Formula  Space group  Case  Theory  Static dielectric constant κ  lab value
isokite (CaMg(PO4)F)  -  -  r2SCAN meta-GGA  13  -
CaZn3F8  Cm  -  r2SCAN meta-GGA  8  -
orthorhombic LaGaO3  Pnma  +1.5% biaxial strain in the (001) plane, other dimensions held  r2SCAN meta-GGA  30  unstrained LaGaO3 (Pnma): static permittivity = 25 (single crystal)
LaScSe3  Pnma  -  r2SCAN meta-GGA  23  -
BaSrMn2O5  P4/mmm  -  r²SCAN+U and HSE06  18  -
indium β-alumina (InAl11O17)  -  (10-10) in-plane biaxial strain of +1%  r2SCAN meta-GGA  16  -
SrAl2Sb2O7  R32  -  r2SCAN meta-GGA  8  -
La2CuFeO6  R-3  -  r²SCAN+U and HSE06  32  -